Simulation summary

Formula & Space group & Case & Theory & Remark & Result & experiment \\
\hline
Hf2VN3 & No. 164 & at the lattice parameters of Hf2ZrN3 & DFT (PBEsol) & - & out-of-plane (c-axis) ρλ product 11.35 10⁻¹⁶ Ω m² & - \\
Cs2NbSCl5 & I4mm & - & r²SCAN+rVV10 & - & hydrostatic piezoelectric charge coefficient 1.2 pC/N; minimum principal strain per unit electric field along the polar axis 0.4 pC/N; maximum shear-mode piezoelectric charge coefficient 2.8 pC/N; highest piezoelectric coupling k² for thickness-shear vibration 0.1 % & - \\
solid solution of 11 mol% ZnSe in ZnTe, P-doped at a level of 10^17.62 cm⁻³, after growth at 1000 °C with anion share 0.31 & - & - & HSE (33% exact exchange) defect energies with mass action & - & log10 hole carrier concentration (cm-3) 17.38; decimal logarithm of the solubility in atoms per cubic centimetre 19.42; dopant chemical potential relative to saturation -0.881 eV & - \\
FeNiB2 & No. 38 & - & r2SCAN meta-GGA & - & N(E) within ~0.2 eV of EF 0.277 states/eV per atom; mean Fermi velocity ⟨vF⟩ 4.359 10⁵ m/s; spin polarisation in the vicinity of the Fermi level 9.82 %; largest local magnetic moment (spin contribution) 1.629 μB & - \\
TaGeAs & No. 129 & - & r2SCAN meta-GGA & - & average volume per atom 16.9 Å^3/atom & - \\
CsPd2H4 & P4/mmm & - & r2SCAN meta-GGA & - & average volume per atom 18.1 Å^3/atom & - \\
CdMnCrO4 & No. 91 & - & r²SCAN+U & - & average volume per atom 11.6 Å^3/atom & - \\
MoTe2 & - & substitutional antimony on the tellurium site in a sheet, 1 out of 24 & DFT (PBEsol) & doubtful & workfunction 4.90 eV & - \\
NpAs & No. 225 & - & r2SCAN meta-GGA & - & average volume per atom 26.1 Å^3/atom & volume = 24.67 Å³/atom (diffraction) \\
CdCl2-type CdBr2 & No. 166 & sheet, 1-layer-thick film & PET-MAD-S 1.6+D3(BJ) (machine-learned potential) & - & cleavage energy Ecl 0.24 J/m² & - \\
ScCuCd & No. 189 & (30-31) surface & DFT (PBEsol) & - & surface energy per unit area 1.39 J/m² & - \\
Ca2ScAl3 & P63/mmc & - & r2SCAN meta-GGA & - & average volume per atom 23.6 Å^3/atom & - \\
CuAgAl2Se4 & No. 82 & (001) in-plane biaxial strain of +2%, no out-of-plane cell relaxation & PBE0 & - & calculated band gap 2.69 eV & - \\
UHf2B4 & No. 71 & spin-paired calculation & r2SCAN meta-GGA & - & mass density 12.27 g/cm^3; cohesive energy 6.74 eV/atom; electronic density of states at the Fermi level N(EF) 0.367 per eV per atom & - \\
NaBiMgO4 & No. 74 & - & r2SCAN meta-GGA & - & average volume per atom 13.4 Å^3/atom & - \\
HfTaNbN3 & No. 107 & - & PBE+rVV10L & - & N(E) within ~0.2 eV of EF 0.366 states/eV per atom & - \\
α-LiErO2 & - & - & r2SCAN meta-GGA & - & average volume per atom 12.2 Å^3/atom & volume = 12.53 Å³/atom (diffraction) \\
LiNH2 & No. 62 & - & r²SCAN+D3 & - & mass density 1.16 g/cm^3 & LiNH2 (I-4): density = 1.178 g/cm³ (290.65 K) \\
HFeSe2 & No. 58 & (100) plane strained biaxially by +4.5% & DFT-LDA & - & calculated band gap 0.00 eV & - \\
rock salt MgS & No. 225 & +4.5% shear, axes [110] and [001] & DFT (PBE) & - & calculated Eg^dir 3.393 eV & - \\
Nd4C6H3 & No. 220 & - & r²SCAN+rVV10 & - & G 62 GPa; Young's modulus 157 GPa & - \\
Cd2Cl3 & No. 12 & - & r2SCAN meta-GGA & - & high-frequency dielectric constant 3.66 & - \\
Sm3Co2Ge4 & No. 12 & - & r2SCAN meta-GGA & - & mass density 8.04 g/cm^3; formation energy with respect to competing phases 27 meV atom⁻¹; electronic density of states at the Fermi level N(EF) 0.46 per eV per atom & - \\
ZnSe & - & (111) plane strained biaxially by -1% & DFT (PBE) & - & E_strain 1.806 meV atom⁻¹; average in-plane stress (tensile positive) -1.211 GPa & - \\